Computed values

compound & space group & system & functional & remark & result & experimental value \\
\hline
cubic antiperovskite Ca3BiN & - & - & r2SCAN & - & mass density 4.89 g/cm³; cohesive energy 3.88 eV/atom & - \\
bismuth selenide (Bi2Se3) & Pnma & (100) surface plane, 11.6-Å-thick slab & LDA & - & theoretical Eg^dir 0.954 eV & bulk Bi2Se3 (quintuple-layer structure, R-3m): band gap 0.3 eV (ARPES) \\
CeCoZn & Pnma & - & r2SCAN & - & mass density 8.19 g/cm³; energy above the convex hull of competing phases 8 meV/atom; cohesive energy 3.68 eV/atom; N(EF) 0.93 per eV per atom & - \\
IrGeAs & Pmn21 & - & r2SCAN & - & cell volume per atom 17.1 A^3/atom & - \\
iron(II) oxide (FeO) & Immm & - & r²SCAN+U & the magnetic order is undecided & largest atomic magnetic moment 3.45 μB; spontaneous magnetization 0.00 T & FeO (Fm-3m): ordered moment 4.03 μB (for Fe, for the composition Fe₀.₉₉O, at 8 K, by neutron diffraction, on a powder) \\
CaMgSi2O4(OH)4 & P1 & - & r²SCAN+rVV10 & - & magnetic moment per atom 0.00 μB per atom & - \\
Ba2PbWO6 & R-3 & - & HSE06 & - & theoretical band gap 3.01 eV & - \\
SnOS & P213 & - & PBEsol & - & isotropic Poisson ratio (VRH) 0.416; longitudinal sound velocity vl (polycrystalline) 4.767 km/s; S-wave velocity of the polycrystalline material 1.803 km/s; elastic-constant Debye temperature TD 243.4 K & - \\
Ba2TaSbO6 & R3 & - & r2SCAN & - & cell volume per atom 16.2 A^3/atom & - \\
InHf2SbO8 & Pc & - & r2SCAN & - & theoretical lowest direct bandgap 3.48 eV & - \\
lead fluoride (PbF2) & P63/mmc & - & PBE & - & mass density 8.59 g/cm³; energy above the convex hull of competing phases 148 meV/atom; cohesive energy 3.98 eV/atom & PbF2 (phase not stated): density 8.24 g/cm³ (293 K, one of two values), cohesive energy 244.2 kcal/mol \\
K2O2 & P-62m & - & r²SCAN+rVV10 & - & cell volume per atom 17.5 A^3/atom & K2O2 (Cmce): volume 19.10 Å³/atom (diffraction) \\
potassium molybdate (K2MoO4) & Pnma & - & r2SCAN & - & ΔEf -2.27 eV/atom & K2MoO4 (C2/m): formation enthalpy -1498.7 kJ/mol (298 K) \\
UNCl3 & Cmcm & - & r²SCAN+rVV10 & - & ΔEf -1.67 eV/atom & - \\
wurtzite cadmium sulfide & - & - & PBEsol & doubtful & static k value 9.6 & static permittivity 9.02 (300 K, for shear acoustic mode) \\
HgZnSe2 & R3m & neutral Hg_Zn, 28-site supercell & r2SCAN & - & theoretical energy of the lowest unoccupied state relative to the highest occupied state 0.137 eV & - \\
Ge2SiC & R3m & - & GFN1-xTB (tight binding) & - & theoretical band gap 0.00 eV & - \\
indium(I) iodide (InI) & Cmcm & (010) surface plane, 12.4-Å-thick slab & r2SCAN & - & surface energy per unit area 0.09 J m⁻² & - \\
GaPSeS3 & P21/c & - & r²SCAN+rVV10 & - & mass density 3.16 g/cm³; cohesive energy 3.55 eV/atom & - \\
Nb4WRe2Ru & I4/mmm & - & r2SCAN & - & width of the energy window where the principal components of Re ε differ in sign 0.00 eV; CIELAB chroma 4; CIE L* 83; redness (a*) -1; CIE 1976 colour parameter b* 4; smallest eigenvalue of the plasma frequency tensor 4.89 eV & - \\
Li2SrCaH6 & Fm-3m & - & r2SCAN & - & mass density 2.41 g/cm³; energy above the convex hull of competing phases 22 meV/atom; cohesive energy 2.68 eV/atom & - \\
zinc-blende CdSe & F-43m & +0.8% biaxial strain in the (001) plane & PBE+D3(BJ) & - & cell volume per atom 28.8 A^3/atom & unstrained CdSe (P63mc): volume 28.05 Å³/atom (diffraction) \\
orthorhombic inverse perovskite Sr3SiO & - & - & r²SCAN+rVV10 & - & ΔEf -1.53 eV/atom & - \\
FeCoSi & P3m1 & - & r²SCAN+rVV10 & - & largest atomic magnetic moment 2.88 μB; spontaneous magnetization 1.10 T; absolute value of the spin polarization at EF 100 %; energetic preference for ferromagnetism over the lowest-lying alternative ordering 59 meV per magnetic atom & - \\
SiGeO4 & Cmmm & - & rigid-ion Morse (force field) & - & cell volume per atom 8.9 A^3/atom & - \\
RbPrSe2 & R-3m & - & r²SCAN+rVV10 & - & mass density 4.87 g/cm³; energy above the convex hull of competing phases -151 meV/atom & - \\
Cs2Pt2Bi2I & I4/mmm & - & r²SCAN+rVV10 & - & cell volume per atom 35.9 A^3/atom & - \\
BaCaNI & R3m & - & r²SCAN+rVV10 with independent particles and HSE06's gap, where absorption reaches 1 per μm & by direct transitions alone, 0.18 eV above the indirect gap & photon energy at which the absorption coefficient reaches 1 μm⁻¹ 2.83 eV & - \\
Li3LaAs2 & P-3m1 & start: HSE06 & G0W0@HSE06 & - & lowest direct HSE06+G0W0 bandgap 1.66 eV; minimum direct gap minus fundamental gap (G0W0 on HSE06) 0.55 eV & - \\
InAl2P2As & P3m1 & - & PBEsol & - & cell length a 4.003 angstrom; cell length c 9.868 angstrom; mass density 3.707 g/cm³; average nearest-neighbor distance 2.429 angstrom & - \\
Rb3Bi & P63/m & - & r2SCAN & - & ΔEf -0.44 eV/atom & - \\
CuCo3PtCrS8 & Cm & - & r2SCAN & - & ΔEf -0.61 eV/atom & - \\